Task: estimate the LDA result for rhombohedral Al2B2P3Sb (space group R3m).
Answer: average electron effective mass 0.36 m_0

Task: estimate the r²SCAN+rVV10 result for rhombohedral Sr2HgI4 (space group R-3m).
Answer: Vzz(Sr) 0.86 ×10²¹ V/m², Sr quadrupolar asymmetry parameter ηQ 0.00, modulus of the strontium nuclear quadrupole coupling e²Qq/h 6.34 MHz and highest-frequency Sr NQR line 1.06 MHz

Task: estimate the HSE06 result for the (10-10) surface of MgLaRu (space group P-62m) (12.5 Å film) (remark: doubtful: it includes the strain energy of another functional's geometry).
Answer: surface energy per unit area 0.8 J m⁻²

Q: What does r²SCAN+rVV10 give for cubic Mg4Au4GaSn3 (space group P-43m)?
A: The electronic DOS in a window of about ±0.4 eV centered on the Fermi energy is 0.325 states/eV per atom.

Task: estimate the PBEsol result for triclinic Lu5ScIrO12 (space group P1).
Answer: magnetization M 0.2 μB per atom

Q: What does r²SCAN+rVV10 give for C8H6N4 (space group P-1)?
A: The energy above the ground-state hull is 307 meV per atom, the atomisation energy per atom is 5.14 eV/atom and the crystal density is 1.48 g/cc.

Task: estimate the r2SCAN result for rhombohedral ZnPtF6 (space group R-3).
Answer: volume per atom 12 A^3/atom
Measurements on ZnPtF6 (R-3) find a volume of 12.37 Å³/atom (diffraction).

Task: estimate the rVV10 result for a sheet of Pt2Se3Te (space group C2/m) (2 layers).
Answer: energy of cleavage 0.6 J m⁻²

Task: estimate the r2SCAN result for tetragonal HfCr2Pt9 (space group P4/mmm).
Answer: shortest Cr–Pt bond length 2.72 Å, shortest Pt–Pt distance 2.77 Å and shortest Hf–Pt bond length 2.79 Å

Task: estimate the r2SCAN result for Zr2Pt9Ga (space group P4/mmm).
Answer: interband contribution to ε2 at 0.5 eV 19, interband contribution to ε2 at 0.75 eV 26, interband contribution to ε2 at 1 eV 29, interband contribution to ε2 at 1.25 eV 23, interband contribution to ε2 at 1.5 eV 34 and interband contribution to ε2 at 2 eV 35

Q: What does r2SCAN give for orthorhombic TiWMn (space group Cmcm)?
A: The density of states at the Fermi level with spin-orbit coupling is 0.40 per eV per atom and the cohesion energy calculated with SO coupling is 5.19 eV/atom.

Task: estimate the HSE06 result for rhombohedral LiMnPa2Se6 (space group R3).
Answer: calculated direct band gap 2.00 eV

Task: estimate the r2SCAN result for tetragonal NiPt5As (space group P4/mmm).
Answer: E_form -0.1 eV/atom

Task: estimate the r²SCAN+rVV10 result for K4BiH (space group Cmcm).
Answer: modulus of the hydrogen nuclear quadrupole coupling e²Qq/h 0.0075 MHz and highest-frequency H NQR line 0.0061 MHz

Q: What does r2SCAN give for CeNF (space group P4/nmm) (at 600 K)?
A: The phonon thermal conductivity is 4.2 W m-1 K-1, the lattice thermal conductivity κ_pure of isotopically pure material is 4.2 W m-1 K-1, the lattice thermal conductivity κL for 100 nm grains is 3.7 W m-1 K-1, the thermal diffusivity of the lattice is 1.6 mm²/s, the CV per unit volume is 2.70 MJ/(m³ K) and the heat-capacity-weighted phonon–phonon linewidth in per cent of frequency is 5.1.

Task: estimate the r²SCAN+SOC result for monoclinic BiGeTe3 (space group C2/m) (remark: The undoped crystal's own electrons and holes change the coefficient by 10 μV/K or more up to 10²⁰ per cm³ at 300 K, up to 10²¹ at 600 K and up to 10²¹ at 900 K, and the second set's often at heavier doping and lower temperature too. Those values, of which some even have their sign reversed, hang on the overlap, and on giving electrons and holes the same relaxation time. r2SCAN can close a real gap. HSE06 gives these bands no gap).
Answer: undoped Seebeck coefficient along the best-conducting direction at 600 K -99 μV K⁻¹, undoped Seebeck coefficient along the best-conducting direction at 900 K -102 μV K⁻¹, S (undoped, second-best conducting axis, 300 K) 154 μV K⁻¹, S (undoped, second-best conducting axis, 600 K) 173 μV K⁻¹ and S (undoped, second-best conducting axis, 900 K) 177 μV K⁻¹